DFT results

r²SCAN, harmonic predicts that Zn3AuSr4 (#123) has a r2SCAN phonon entropy S_ph(298 K) of 392.0 J/(mol K), a largest vibrational wavenumber at the Brillouin-zone centre (r2SCAN, LO shift omitted) of 126 cm-1, a wavenumber of the largest imaginary mode at the r²SCAN level (written as negative, 0 if absent) of 0 cm-1, a min. optical phonon freq. at Γ (DFT-r2SCAN, neg. if imag.) of 40 cm-1, a centre of gravity of the r²SCAN vibrational density of states of 85 cm-1 and a zero-point energy E_ZP from r2SCAN phonons of 15.8 meV per atom.
PBEsol+DMFT predicts that Al2PtCo (#4) (uniaxial strain ∥ [100]: -1.5%) has an electronic specific heat coefficient of 12.124 mJ/(mol K²).
r2SCAN gives InAu14Mn (#38) a hull distance of 35 meV per atom, a cohesive energy (E_coh) of 3.41 eV/atom, a Fermi-level density of states of 0.30 per eV per atom, an unrenormalized Sommerfeld coefficient γ_0 of 11.2 mJ/(mol K²), a crystal density of 17.16 g/cm^3 and a formation energy per atom including spin-orbit coupling of -0.064 eV/atom.
r2SCAN predicts that Ni3Fe4 (#191) has a hull distance of 87 meV per atom, a cohesive energy (E_coh) of 4.67 eV/atom, a Fermi-level density of states of 0.48 per eV per atom, an unrenormalized Sommerfeld coefficient γ_0 of 7.91 mJ/(mol K²) and a crystal density of 8.19 g/cm^3.
PBEsol+DMFT gives layered perovskite MoSr2O4 (#139) (uniaxial strain ∥ [001]: +2%) an electronic specific heat coefficient of 10.486 mJ/(mol K²). In the lab, MoSr2O4 (I4/mmm) shows a Sommerfeld coefficient of 11.97 mJ/(mol K²) (below 10 K, by heat-pulse calorimetry, on a polycrystal).
r²SCAN+rVV10 predicts that BiRhSr (#62) has a hull distance of 72 meV per atom, a cohesive energy (E_coh) of 4.05 eV/atom, a Fermi-level density of states of 0.58 per eV per atom, an unrenormalized Sommerfeld coefficient γ_0 of 4.08 mJ/(mol K²), a crystal density of 8.93 g/cm^3 and a formation energy per atom including spin-orbit coupling of -0.585 eV/atom.
r²SCAN+U gives cryolite-type trisodium hexafluorochromate (Na3CrF6) a constant-volume heat capacity (Cv, 50 K) of 41 J/(mol K), a constant-volume heat capacity (Cv, 100 K) of 107 J/(mol K), a constant-volume heat capacity (Cv, 200 K) of 182 J/(mol K), a constant-volume heat capacity (Cv, 298 K) of 213 J/(mol K), a constant-volume heat capacity (Cv, 600 K) of 239 J/(mol K) and a constant-volume heat capacity (Cv, 1000 K) of 246 J/(mol K).
r2SCAN gives ScAsS (#129) a hull distance of 59 meV per atom, a cohesive energy (E_coh) of 4.80 eV/atom, a Fermi-level density of states of 0.08 per eV per atom, an unrenormalized Sommerfeld coefficient γ_0 of 0.54 mJ/(mol K²) and a crystal density of 4.62 g/cm^3.
r2SCAN predicts that YPS (#62) has a hull distance of 72 meV per atom, a cohesive energy (E_coh) of 5.22 eV/atom, a Fermi-level density of states of 0.012 per eV per atom, an unrenormalized Sommerfeld coefficient γ_0 of 0.09 mJ/(mol K²) and a crystal density of 4.26 g/cm^3.
r²SCAN, harmonic gives Hf2Sn (P63/mmc) an upper-to-lower edge frequency ratio of the lowest phonon band gap (r2SCAN, 1 if no gap) of 1, a zero-point energy E_ZP from r2SCAN phonons of 22.5 meV per atom and a r2SCAN phonon entropy S_ph(298 K) of 121.2 J/(mol K).
PBEsol+DMFT gives CoFe3Si4 (#146) an electronic specific heat coefficient of 36.952 mJ/(mol K²).
r²SCAN, harmonic, at constant volume predicts that Pb2Tl (#164) has a constant-volume heat capacity at 298 K (r2SCAN, harmonic approximation) of 74.4 J/(mol K).